Calculated properties

Task: estimate the PBEsol+DMFT result for 2H-niobium(IV) sulfide [#194].
Answer: theoretical band gap 0.00 eV
In the lab, it shows a band gap of 0 eV (a metal, no gap).

Q: What does HSE06 hybrid DFT give for Rb₂NaCdF₆ [#225]?
A: The theoretical band gap is 0.20 eV.

Task: estimate the r2SCAN+U result for MnTa₃(PO₄)₆ [#1].
Answer: theoretical band gap 1.40 eV

Task: estimate the HSE06 hybrid DFT result for Hf₄NbMoC₆ [#12].
Answer: theoretical band gap 0.00 eV

Task: estimate the an optimally tuned hybrid with spin-orbit coupling result for MgZn₃S₄ [#215].
Answer: theoretical band gap 4.40 eV
When Zn0.75Mg0.25S (alloy, P63mc) is measured, the band gap is 3.95 eV (film, 300 K, optical transmission).

Q: What does HSEsol give for CaMg₃Cd₈Te₁₂ [#1]?
A: The theoretical band gap is 2.07 eV.

Q: What does AM05 give for GeSiCSn [#160]?
A: The theoretical band gap is 0.00 eV.

Task: estimate the HISS result for PtSnSeS₂ [#12] ((010) in-plane biaxial strain of -1.5%).
Answer: theoretical band gap 2.35 eV

Q: What does r2SCAN meta-GGA give for Sc3IrPd2 [P4/mmm]?
A: The theoretical band gap is 0.00 eV.

Q: What does HSEsol give for Sr₂CaSe₃ [#63] ([001], [010] shear strain component = +1.12%)?
A: The theoretical band gap is 2.52 eV.

Q: What does r2SCAN meta-GGA give for La₂PdIn₃ [#25]?
A: The theoretical band gap is 0.00 eV.

Q: What does HSE06 hybrid DFT give for CaPdAuP₂ [#119]?
A: The theoretical band gap is 0.00 eV.

Q: What does r2SCAN meta-GGA give for Fe₁₅Ge [#65]?
A: The theoretical band gap is 0.00 eV.

Task: estimate the r2SCAN meta-GGA result for the (010) surface of LaO2 [Amm2] (5.6 Å film).
Answer: theoretical band gap 2.79 eV

Q: What does GW (G0W0@PBEsol) give for fluorite-type cobalt disilicide [#225]?
A: The theoretical band gap is 0.00 eV.

Task: estimate the mBEEF result for Sr₂Zn₃O₅ [#71].
Answer: theoretical band gap 1.15 eV

Q: What does HSE06 hybrid DFT give for Be₄B₆O₁₃ [#143]?
A: The theoretical band gap is 7.82 eV.

Task: estimate the rev-vdW-DF2 result for Ba4Si2SeS7 [P1].
Answer: theoretical band gap 2.85 eV

Task: estimate the optB86b-vdW result for YAlO₃ (yttrium monoaluminate) [#62] ((100) in-plane biaxial strain of +3%).
Answer: theoretical band gap 5.31 eV

Task: estimate the HSE06 hybrid DFT result for RbNa₅P₂ [#71].
Answer: theoretical band gap 0.52 eV

Task: estimate the r2SCAN meta-GGA result for BiCuO₄ [#65].
Answer: theoretical band gap 0.00 eV

Q: What does TM give for CeMnCuGe₂ [#119]?
A: The theoretical band gap is 0.00 eV.

Q: What does HSE06 hybrid DFT give for EuHo₂S₄ [#62] (remark: 4f levels left out)?
A: The theoretical band gap is 1.65 eV.

Q: What does HSE06 hybrid DFT give for TlTeH [P-1] (+1.6% biaxial strain in the (100) plane, other dimensions held)?
A: The theoretical band gap is 0.48 eV.